Calculated properties

Within GGA-PBEsol, ordered In0.5Ga0.5S0.5Te0.25Se0.25 [Pm] is found to have an atomic volume of 24.3 Å³/atom.
Rb5PdO2I [P4/mmm] was studied in r2SCAN+rVV10, where its atomic volume equals 32.2 Å³/atom.
TiPS [Immm] was studied in GGA-PBEsol, where its atomic volume equals 14.8 Å³/atom.
SrPtSn3 [Fmm2] was studied in GGA-PBEsol, where its atomic volume equals 25.8 Å³/atom.
Within r2SCAN+rVV10, K3La2BiTe6 [C2/m] is found to have an atomic volume of 37.8 Å³/atom.
NpI4Cl [I4/m] was studied in r2SCAN+rVV10, where its atomic volume equals 40.9 Å³/atom.
Within HSE, Ca3Se2Te [P-3m1] (at 3 GPa) is found to have an atomic volume of 26.7 Å³/atom.
Within r²SCAN, TaNbSnO6 [C2] is found to have an atomic volume of 13.0 Å³/atom.
Within r²SCAN, CoAuCuBi3 [P-3m1] (at 6 GPa) is found to have an atomic volume of 20.6 Å³/atom.
Within BEEF-vdW, VSi [P213] is found to have an atomic volume of 13.2 Å³/atom.
Ca3Pt2Ge4 [C2/m] was studied in r²SCAN, where its atomic volume equals 21.1 Å³/atom.
Si4C3Ge [I-42m] (+1% uniaxial strain along [110]) was studied in r²SCAN, where its atomic volume equals 12.6 Å³/atom.
Within GFN1-xTB (tight binding), Ga2Al4P5As [Cm] (+2% biaxial strain in the (001) plane) is found to have an atomic volume of 22.3 Å³/atom.
Y3CoGaS7 [P63] (no spin) was studied in GGA-PBEsol, where its atomic volume equals 19.2 Å³/atom.
Within HSE, PtGeSi [Imm2] is found to have an atomic volume of 16.2 Å³/atom.
Within r2SCAN+U, Na3Cr3SnO8 [R-3m] is found to have an atomic volume of 11.4 Å³/atom.
SnSSe [P63mc] was studied in DFT-LDA (remark: doubtful: it relaxed to a cell whose proportions differ from the given one's by over 8%), where its atomic volume equals 22.8 Å³/atom.
Sr3NiIn3 [C2/m] was studied in r²SCAN, where its atomic volume equals 30.6 Å³/atom.
CaNbO2N [Pmc21] was studied in r²SCAN, where its atomic volume equals 12.4 Å³/atom.
Within PET-OMat-S (machine-learned potential), ordered Cd0.25Hg0.25Zn0.5Te [Cm] (+1% uniaxial strain along [100]) is found to have an atomic volume of 33.1 Å³/atom.
In the lab, Na6ZnSn2 (C2/m) shows a volume of 28.26 Å³/atom (293 K, diffraction). Within r²SCAN, Na6ZnSn2 [C2/m] is found to have an atomic volume of 28.0 Å³/atom.
Y2Te3 [Fddd] was studied in r2SCAN+rVV10, where its atomic volume equals 34.6 Å³/atom.
LaMgAuIn [F-43m] was studied in r²SCAN, where its atomic volume equals 24.6 Å³/atom.
WRh5 [P-62m] was studied in r2SCAN+SOC, where its atomic volume equals 14.0 Å³/atom.
Ga5Al3N5As3 [Pm] was studied in r²SCAN, where its atomic volume equals 15.4 Å³/atom.
Within r²SCAN, V6WAl [Pm-3] is found to have an atomic volume of 13.9 Å³/atom.
Within MACE-MPA-0+D3(BJ) (machine-learned potential), Hg2Zn4S3Se3 [P3m1] is found to have an atomic volume of 23.2 Å³/atom.
In experiments on Cu3AsS4 (Pmn21), the volume is 18.37 Å³/atom (diffraction). Cu3AsS4 [P-43m] (no spin) was studied in HSE, where its atomic volume equals 24.5 Å³/atom.
BaRuN3 [Cmcm] was studied in r²SCAN, where its atomic volume equals 16.0 Å³/atom.
CuInZrTe4 [P4/nmm] was studied in r2SCAN+rVV10, where its atomic volume equals 25.5 Å³/atom.
Au2In2Sb [P-3m1] (-2% biaxial strain in the (0001) plane) was studied in GGA-PBEsol, where its atomic volume equals 23.3 Å³/atom.
Within PET-OMAD-S (machine-learned potential), Mg2Zn3Al [R-3m] (-0.8% biaxial strain in the (0001) plane) is found to have an atomic volume of 16.4 Å³/atom.